Simulation summary

Ac2NiFeO6 in I4/m by r²SCAN+U → volume per atom 12.3 Å^3/atom
ThOsBN in P4/nmm by r²SCAN, quasi-harmonic to first order → average linear CTE at 300 K (r2SCAN) 6.2 10⁻⁶/K, average linear thermal expansion coefficient from 300 to 1000 K calculated with r2SCAN 7.0 10⁻⁶/K, r2SCAN Grüneisen parameter γ at 300 K 1.78, constant-volume thermal pressure coefficient at 300 K from the r2SCAN functional 4.33 MPa/K, axial thermal expansivity along a at T = 300 K from r²SCAN 6.4 10⁻⁶/K, r2SCAN lattice thermal expansion coefficient (1/b)(db/dT) at 300 K 6.4 10⁻⁶/K
Li6CdSe4 in P-42m by HSEsol → theoretical energy band gap 3.01 eV
TiTaW2 in P4/mmm by EAM (force field) → C44 121.2 GPa, VRH Poisson's ratio 0.300, longitudinal wave velocity of the polycrystalline aggregate 4.877 km s⁻¹, v_t (polycrystal) 2.606 km s⁻¹, Debye temperature (elastic) 339.2 K
RbSi3As3 in Cmc2_1, nonmagnetic calculation by r²SCAN → G-modulus 19 GPa, elastic modulus 47 GPa
aurivilliusite (Hg2OI) by HSE06 → theoretical direct band gap 1.79 eV
zinc-blende ZnS in F-43m, +2% uniaxial strain along [110] by PBEsol → electron effective mass m* 0.17 m₀; vs measured: unstrained ZnS (zincblende, F-43m): electron mass 0.34 m_e (average mass at zone centre)
Zn7Sb2 in R-3m by r²SCAN+rVV10 → ΔH_f 0.24 eV per atom
NiAs-type IrSn, under biaxial strain of +1.6% in the (0001) plane, other dimensions fixed by PBE → average DOS within approximately ±0.2 eV of the Fermi level 0.447 states/eV per atom, Fermi-surface average of v_F 7.077 10⁵ m/s, energy difference ΔE with respect to the unstrained lattice 9.685 meV/atom, mean in-plane stress σ_∥ (positive = tensile) 4.805 GPa
Ba2TmTaO6 in I4/m by r²SCAN → volume per atom 14.8 Å^3/atom
Pa3Co3Sb4 in I-43d by r²SCAN → magnetic moment per atom 0.00 μB/atom
ordered Ta0.5Nb0.5Cl4 in C2 by an optimally tuned hybrid (PBE-based) → short-range HFX fraction α_SR (tuned) 19.1 %, spatial spread of the Wannier orbital on which the hybrid functional is tuned 5.30 Å²
BaAu4 in Cmcm by r²SCAN → volume per atom 24.4 Å^3/atom
vacancy-ordered double perovskite Rb2TeBr6 in Fm-3m by PBE → theoretical energy band gap 2.05 eV; vs measured: optical gap 2.07 eV (powder, UV-visible absorption edge)
ScCuGa3 in I4mm by r²SCAN → calculated density 6.38 g/cm³, energy above the convex hull of competing phases 53 meV/atom, E_coh 3.68 eV per atom, density of states at the Fermi level 0.19 per eV per atom
HfZrTaSe6 in Cm, 2D slab, 2 monolayers by PBE+D3(BJ) → cleavage energy 0.53 J/m^2
TlMo3Se3 in P63/m by r²SCAN → calculated density 7.45 g/cm³, E_coh 4.38 eV per atom
GaAlPSb in Pmm2 by PBEsol (remark: doubtful: the gap is so narrow that the bands may be inverted) → hole conductivity effective mass (directional harmonic mean) 0.151 m₀
NbSiC2 in P-4m2 by MACE-MPA-0 (machine-learned potential) → ΔH_f 0.14 eV per atom
ScZrF7 in P42nm, element: F, temperature: 800, vacancies: 0 by PET-MAD corrected by r²SCAN, by classical dynamics → log₁₀ of the MD-simulated 800 K F self-diffusivity D* (defect-free lattice, DFT-corrected machine-learning potential, may be an upper limit) -5.94 cm²/s, log σ_ion (or upper bound) for F in the ideal lattice at T = 800 K -1.04 log₁₀ of S/cm, activation energy for F diffusion in the perfect crystal from MD with a DFT-corrected potential 0.35 eV
TiWGeC in P6_3mc by r²SCAN → magnetic moment per atom 0.00 μB/atom
Tl3InCl4 in Pmm2 by G0W0@r²SCAN (with r²SCAN's spin-orbit coupling added) → theoretical lowest direct energy gap at the G0W0 level including spin–orbit interaction 3.00 eV, theoretical G0W0+SOC direct–fundamental gap difference 0.04 eV
BeICl in P4_2/nmc, temperature: 300, bands: hse06, carriers: holes, doping: 19 by strained cells' stresses (r²SCAN+rVV10) → P-wave modulus (AMSET input) 27 GPa
TaO(AsO4) in P4/n by DD-r²SCANH with spin-orbit coupling → difference between the lowest direct and fundamental band gaps (E_dir − E_g) in DD-r2SCANH 0.29 eV
anhydrite (CaSO4) in Cmcm by G0W0@r²SCAN → theoretical difference between the direct and fundamental G0W0 band gaps without excitonic effects 0.52 eV
BiNbO4 in P2/c by a calculation of effective masses (r²SCAN on HSE06's structure, without spin-orbit coupling) → ⟨m_h*⟩ 0.89 m₀, electron DOS mass 2.811 m₀, m*_e along the lightest axis 0.717 m₀, m*_e along the heaviest axis 3.476 m₀, energy separation to the next conduction band at the CBM 0.75 eV, DOS effective mass m_d* for holes 1.106 m₀
SrGaSiH in P3m1, using the BaGaSiH cell parameters by GW (G0W0@LDA) → theoretical minimum direct energy gap 1.213 eV
LiRh in P-6m2 by r²SCAN (remark: the magnetic order is undecided) → maximum magnetic moment on an individual atom 0.48 μ_B, net magnetization 0.00 T, magnitude of the spin polarisation of the Fermi-level density of states 0.0 %, energy of the lowest non-ferromagnetic order relative to the ferromagnetic state -4 meV per magnetic atom
Na2LiNdBi2 in P3m1 by PET-OMat, quasi-harmonic to first order (on a structure that the potential relaxed and DFT didn't) → direction-averaged linear CTE at 300 K (MLIP) 11.5 10⁻⁶/K, thermodynamic Grüneisen parameter at 300 K computed with a machine-learned interatomic potential 0.53, axial thermal expansivity along a at T = 300 K using a machine-learned force field 20.9 10⁻⁶/K, linear thermal expansion coefficient along the b axis at 300 K from a machine-learned potential 20.9 10⁻⁶/K, thermal expansion coefficient along the c axis at 300 K from a machine-learned potential -7.2 10⁻⁶/K
EuCuO2 in R-3m by PBE → maximum magnetic moment on an individual atom 6.11 μ_B, net magnetization 1.04 T, magnitude of the spin polarisation of the Fermi-level density of states 100 %, energy of the lowest non-ferromagnetic order relative to the ferromagnetic state 20 meV per magnetic atom
Ba3Ni3O8 in P-3m1 by r²SCAN+U (remark: the magnetic order is undecided) → maximum magnetic moment on an individual atom 1.88 μ_B, net magnetization 0.34 T, magnitude of the spin polarisation of the Fermi-level density of states 100 %, energy of the lowest non-ferromagnetic order relative to the ferromagnetic state -26 meV per magnetic atom
AlNbAs2Br2 in Pm, sheet, 2 layers by optB88-vdW (remark: doubtful) → surface ionization energy 5.56 eV